Calculated properties

| formula | symmetry | system | theory | result | observed |
|---|---|---|---|---|---|
| Pu2NI3 | C2/m, monoclinic | - | HSE | calculated E_gap 1.2 eV | - |
| Tl5SbSe6 | C2/m, monoclinic | - | r²SCAN+rVV10 | abs. cross section per particle volume (small sphere in water, 400–700 nm) 11 μm²/μm³; abs. cross section per particle volume (small sphere in water, 700–1350 nm) 6.2 μm²/μm³ | - |
| Al5Au4Ca2 | Fmmm, orthorhombic | - | r²SCAN | distance between the nearest gold and aluminum atoms 2.56 angstrom; distance between the nearest calcium and gold atoms 3.14 angstrom | - |
| In2Te2S | Imm2, orthorhombic | calculated at 600 K | r²SCAN+rVV10 | lattice contribution to the thermal conductivity along a within one grain of size 100 nm 1.4 W m⁻¹ K⁻¹; κ_L along b in a single 100 nm grain 0.97 W m⁻¹ K⁻¹; κ_L ∥ c (within one 100 nm grain) 0.59 W m⁻¹ K⁻¹ | - |
| MgMn3P4O14 | P21/c, monoclinic | - | HSE | magnitude of the largest Mn magnetic moment within atomic spheres 4.23 μB | - |
| Ca2GeSe3 | Cm, monoclinic | - | HSE | calculated E_gap 2.6 eV | - |
| VSnMg2O6 | P1, triclinic | - | r²SCAN+U | G 96.6 GPa; Young's modulus E 246 GPa; ν 0.27; ρ 4.97 g/cc; bulk modulus of elasticity 180 GPa; elastic anisotropy (universal index) 0.06 | - |
| La4AsTe3 | Cmmm, orthorhombic | - | r²SCAN+rVV10 | La 5d PDOS at E_F (states/eV/La atom) 0.75; La 4f PDOS at E_F (states/eV/La atom) 0.15; As 4s PDOS at E_F (states/eV/As atom) 0.003; As 4p PDOS at E_F (states/eV/As atom) 0.054; Te 5s PDOS at E_F (states/eV/Te atom) 0.003; Te 5p PDOS at E_F (states/eV/Te atom) 0.066 | - |
| ScZnCsTe2Se | Cmcm, orthorhombic | - | r²SCAN+rVV10 | E above hull 16 meV per atom; cohesive energy of the solid 3.71 eV per atom; ρ 5.16 g/cc; spin-orbit-corrected formation energy per atom -1.307 eV per atom | - |
| RuCaBN | P4/nmm, tetragonal | - | HSE | magnitude of the largest Ru magnetic moment within atomic spheres 1.07 μB | - |
| ZnCoAs | P4/nmm, tetragonal | - | r²SCAN+SOC | m_orb(Co) for M ∥ c 0.039 μB | - |
| AlTaZrC | P-6m2, hexagonal | - | r²SCAN | mean interband ε″ (800–2500 nm) 30 | - |
| Mn2CoO6 | C2/m, monoclinic | calculated at 300 K | r²SCAN+U+rVV10 | κ_L,a 76 W m⁻¹ K⁻¹; b-direction phonon thermal conductivity k_ph 180 W m⁻¹ K⁻¹; c-axis lattice thermal conductivity 58 W m⁻¹ K⁻¹ | - |
| ZnCu2NiY | Imm2, orthorhombic | - | r²SCAN | n(Zn 3d) per atom summed over filled states 10; occupied Zn 3d band center relative to the Fermi level -7.42 eV | - |
| RuAgCo2Al4 | I4/mmm | - | PET-OMat-S (machine-learned potential) | incompressibility 159 GPa | - |
| AcAs2O6Cl | C2/c, monoclinic | - | r²SCAN | E above hull 61 meV per atom; cohesive energy of the solid 4.71 eV per atom; ρ 4.46 g/cc; spin-orbit-corrected formation energy per atom -1.946 eV per atom | - |
| Au3CoTi8 | P4/mmm, tetragonal | - | r²SCAN | largest spin magnetic moment in an atom-centered sphere 1.24 μB | - |
| tantalum trialuminide | Pmmn, orthorhombic | - | r²SCAN | DOS at E_F 0.047 per eV per atom | - |
| PTeCl9 | Ima2 | - | r²SCAN+rVV10 | energy separation between the two highest valence bands 0.20 eV | - |
| MnTiBaP2O | Pmmm, orthorhombic | lattice fixed to that of BaTiMnAs2O | BEEF-vdW | DOS within ~0.2 eV of E_F 0.470 states/eV per atom; electron spin polarization in an energy window around E_F 6.17 %; maximum local spin moment 3.351 μB | - |
| tetragonal SrSnO3 | I4/mcm | - | r²SCAN | ρ 6.37 g/cc; energy above the lowest-energy combination of other phases 7 meV per atom; cohesive energy of the solid 5.16 eV per atom | SrSnO3 (orthorhombic, Pnma): density 6.56 g/cm³ (powder, X-ray density) |
| Rb3ScBi2 | Ibam | - | r²SCAN+rVV10 | calculated smallest direct band-gap energy E_g,dir 0.75 eV; calculated band gap including spin-orbit coupling 0.59 eV | - |
| Cr4FeCuS8 | F-43m, cubic | calculated at 300 K | r²SCAN | third-order force as a percentage of the second-order force for classical thermal displacements 17; percentage contribution of four-phonon processes to the scattering of heat-carrying phonons 5; coherence contribution to lattice thermal conductivity in percent 1 | - |
| NaCl-type potassium hydride | - | - | r²SCAN | incompressibility 14 GPa | bulk modulus 15.6 GPa (powder, high-pressure X-ray diffraction) |